1. TlYTe2 (#12): DFT-PBEsol mean coefficient of linear thermal expansion at T = 300 K 18.21 10⁻⁶/K, average Grüneisen parameter at 300 K 1.580, isobaric heat capacity C_p at T = 300 K 100.52 J/(mol K), entropy (298.15 K) 198.52 J/(mol K)
2. PdAl2 (Fm-3m): DFT-PBEsol mean coefficient of linear thermal expansion at T = 300 K 9.635 10⁻⁶/K, average Grüneisen parameter at 300 K 1.537, isobaric heat capacity C_p at T = 300 K 70.02 J/(mol K), entropy (298.15 K) 86.25 J/(mol K)
3. V (Im-3m), started as bcc: DFT (LDA) mean coefficient of linear thermal expansion at T = 300 K 7.746 10⁻⁶/K, average Grüneisen parameter at 300 K 1.513, isobaric heat capacity C_p at T = 300 K 24.51 J/(mol K), entropy (298.15 K) 29.95 J/(mol K) [experiment: linear thermal expansion coefficient = 8.3 10⁻⁶/K (286 to 373 K), Grüneisen parameter = 1.29, heat capacity = 25.7 J/(mol K) (293 K), standard entropy = 28.95 J/(mol K) (298 K)]
4. Ti4Ir3RhSb4 (P-43m): DFT-r2SCAN mean coefficient of linear thermal expansion at T = 300 K 6.563 10⁻⁶/K, average Grüneisen parameter at 300 K 1.649, isobaric heat capacity C_p at T = 300 K 281.4 J/(mol K), entropy (298.15 K) 370.4 J/(mol K)
5. chalcopyrite SnCdAs2: PET-OMAD-S (machine-learned potential) mean coefficient of linear thermal expansion at T = 300 K 5.615 10⁻⁶/K, average Grüneisen parameter at 300 K 0.641, isobaric heat capacity C_p at T = 300 K 95.60 J/(mol K), entropy (298.15 K) 159.48 J/(mol K) [experiment: linear thermal expansion coefficient = 4.7 10⁻⁶/K (300 K), heat capacity = 97.6 J/(mol K), standard entropy = 173.3 J/(mol K)]
6. β-Ga2O3 (C2/m): PET-OMAD-S (machine-learned potential) mean coefficient of linear thermal expansion at T = 300 K 5.904 10⁻⁶/K, average Grüneisen parameter at 300 K 0.989, isobaric heat capacity C_p at T = 300 K 94.00 J/(mol K), entropy (298.15 K) 91.00 J/(mol K) [experiment: linear thermal expansion coefficient = 3.65 10⁻⁶/K (295 K, powder X-ray diffraction), heat capacity = 91.8 J/(mol K) (298 K), standard entropy = 84.6 J/(mol K) (298 K)]
7. Rh: DFT-r2SCAN mean coefficient of linear thermal expansion at T = 300 K 8.201 10⁻⁶/K, average Grüneisen parameter at 300 K 2.371, isobaric heat capacity C_p at T = 300 K 24.82 J/(mol K), entropy (298.15 K) 31.52 J/(mol K) [experiment: linear thermal expansion coefficient = 8.4 10⁻⁶/K (fcc, 298 K), Grüneisen parameter = 2.26 (at normal volume (V/V0 = 1)), heat capacity = 25 J/(mol K), standard entropy = 31.51 J/(mol K) (298 K)]
8. CuWNi2 (#123): PET-OMAD-S (machine-learned potential) (remark: doubtful: differences from other cells or methods may come from unequal k-meshes, smearings or other settings) mean coefficient of linear thermal expansion at T = 300 K 13.43 10⁻⁶/K, average Grüneisen parameter at 300 K 2.604, isobaric heat capacity C_p at T = 300 K 96.48 J/(mol K), entropy (298.15 K) 125.04 J/(mol K)
9. Ti3GaN4 (Pm-3m): PET-OMAD-S (machine-learned potential) mean coefficient of linear thermal expansion at T = 300 K 4.927 10⁻⁶/K, average Grüneisen parameter at 300 K 1.413, isobaric heat capacity C_p at T = 300 K 148.56 J/(mol K), entropy (298.15 K) 124.32 J/(mol K)
10. Sc4P3S (#221): DFT-r2SCAN mean coefficient of linear thermal expansion at T = 300 K 9.782 10⁻⁶/K, average Grüneisen parameter at 300 K 1.547, isobaric heat capacity C_p at T = 300 K 180.56 J/(mol K), entropy (298.15 K) 187.76 J/(mol K)
11. PtIrTi2Ge2 (#115): DFT-r2SCAN mean coefficient of linear thermal expansion at T = 300 K 7.089 10⁻⁶/K, average Grüneisen parameter at 300 K 1.608, isobaric heat capacity C_p at T = 300 K 144.66 J/(mol K), entropy (298.15 K) 192.12 J/(mol K)
12. TiGaN2 (P4/mmm): DFT-PBEsol mean coefficient of linear thermal expansion at T = 300 K 9.837 10⁻⁶/K, average Grüneisen parameter at 300 K 2.026, isobaric heat capacity C_p at T = 300 K 80.80 J/(mol K), entropy (298.15 K) 75.08 J/(mol K)